DFT results

compound; space group; case; theory; remark; result; expt.
Ga2SeS; R3m; -; r²SCAN; -; net magnetization 0.0 Bohr magnetons per atom; -
VMoS4; P-6m2, hexagonal; -; r2SCAN+rVV10; -; "ε_1 at 633 nm 16; ε_2 at 633 nm 7.4"; -
K2CsOBr; P4/mmm, tetragonal; -; GGA-PBEsol; doubtful; "cell length c 5.764 Å; mean bond length between the Cs site and its 2 nearest neighbours 2.882 Å"; -
LaCuZnGe2; I-4m2, tetragonal; -; r²SCAN; -; "La-site V_zz 3.92 ×10²¹ V/m²; asymmetry parameter η of the La EFG tensor 0.00; La NQCC (absolute value) 19.5 MHz; highest La NQR frequency 4.19 MHz; Cu-site V_zz -1.66 ×10²¹ V/m²; asymmetry parameter η of the Cu EFG tensor 0.00"; -
Zr2MnRu5B2; P4/mbm, tetragonal; -; r²SCAN; -; "Zr-site V_zz 6.00 ×10²¹ V/m²; asymmetry parameter η of the Zr EFG tensor 0.66; Zr NQCC (absolute value) 25.5 MHz; highest Zr NQR frequency 7.14 MHz; Mn-site V_zz -0.37 ×10²¹ V/m²; asymmetry parameter η of the Mn EFG tensor 0.00"; -
Li3PaS4; P2/c; -; HSE; -; calculated lowest direct bandgap 2.83 eV; -
B2 NiAl; Pm-3m; (100) surface, ending in half a plane of Al over Ni; r²SCAN; -; mean tensile surface stress (τ_11 + τ_22)/2 3.0 N/m; -
Ba2Cd(BO3)2; C2/m; -; r²SCAN; -; "per-axis rms displacement of Ba atoms from equilibrium at 298 K 0.090 Å; per-axis rms displacement of Cd atoms from equilibrium at 298 K 0.087 Å; per-axis rms displacement of B atoms from equilibrium at 298 K 0.083 Å; per-axis rms displacement of O atoms from equilibrium at 298 K 0.103 Å"; -
V3Si2O8; Cmce, orthorhombic; -; HSE; -; calculated band gap 1.9 eV; -
Y5CN4; R-3m; -; HSE; -; calculated band gap 0.0 eV; -
niobium nitride; I41md, tetragonal; -; r²SCAN; -; "largest electro-optic tensor element r_ij 2.10 pm/V; maximum electro-optic figure of merit n³r 217 pm/V; largest electro-optic n³r normalised to the permittivity along the field 9.03 pm/V"; -
Hf3C2; R-3m, rhombohedral; -; r²SCAN; -; "Hf 5d orbital occupancy per atom 2.8; C 2p orbital occupancy per atom 3.3; occupied C 2p band centre relative to E_F -3.26 eV"; -
Au2In2BiSb; P-4m2, tetragonal; +2% equibiaxial strain in (001); HSE; -; frequency of the lowest Γ-point optical mode (negative values denote imaginary frequencies) 40.45 cm⁻¹; -
DyCdGa; P-62m, hexagonal; -; r²SCAN; -; "Ga 4p orbital occupancy per atom 2.9; occupied Ga 4p band centre relative to E_F -2.31 eV"; -
Sc2Ti2Ge2N; I4/mmm, tetragonal; -; r²SCAN; -; DOS at E_F 0.74 per eV per atom; -
sodium iron trifluoride; Cmcm, orthorhombic; -; r2SCAN+U; -; "critical temperature for antiferromagnetic order 27 K; mean-field transition temperature T_MF 57 K; paramagnetic Curie–Weiss temperature -15 K; magnon energy bandwidth 10 meV; maximum magnon propagation speed 2.6 km/s; lowest spin-wave speed c_min 0.24 km/s"; "Néel temperature 46 K (postperovskite, polycrystal, canted, weak ferromagnetism; phase recovered from high pressure, magnetic susceptibility); NaFeF3 (Pnma): Curie-Weiss temperature -124 K (from the magnetic susceptibility, on a powder)"